Calculated properties

1. orthorhombic TiAl2 (space group Cmcm, #63): PET-OMAD-S (machine-learned potential) mean atomic volume 15.8 Å3/atom; vs expt.: TiAl2 (Cmmm): volume = 16.09 Å³/atom (diffraction)
2. tetragonal BaPd2As2 (space group I4/mmm, #139): DFT (r2SCAN) compression modulus 82 GPa
3. monoclinic Rb3(OH)3·2H2O (space group Pm, #6): r²SCAN+rVV10 ρ 3.15 g/cm3, energy relative to the most stable decomposition products 13 meV per atom, crystal binding energy relative to isolated atoms 3.55 eV atom⁻¹
4. Cd2SiO4 (space group I4/mmm): a calculation of effective masses (r²SCAN on HSE06's structure, without spin-orbit coupling) mean hole effective mass m_h* 1.45 m0, electron effective mass for density of states calculations 0.28 m0, m*_e along the lightest axis 0.28 m0, largest principal value of the conduction-band effective mass tensor 0.30 m0, splitting between the lowest and next conduction bands at the conduction band minimum 3.60 eV, hole DOS mass 3.64 m0
5. alpha-SnS (space group Pnma): DFT (r2SCAN) ρ 4.90 g/cm3, energy relative to the most stable decomposition products -79 meV per atom, crystal binding energy relative to isolated atoms 3.60 eV atom⁻¹; vs expt.: density = 5.197 g/cm³ (herzenbergite, GeS type, 298 K, X-ray diffraction), cohesive energy = 682 kJ/mol (heats of formation)
6. B2 RuAl (space group Pm-3m): DFT (r2SCAN) resistivity ρ at 300 K 6.9 micro-ohm cm; vs expt.: resistivity = 14.3 μΩ cm (polycrystal, 300 K, van der Pauw)
7. monoclinic NaAgCl4 (space group P2_1/c, #14): HSEsol calculated min. direct gap 2.15 eV, ρ 2.94 g/cm3, energy relative to the most stable decomposition products 35 meV per atom
8. trigonal Mn2Co3As (space group P-3m1, #164): DFT (r2SCAN) calculated band gap 0.00 eV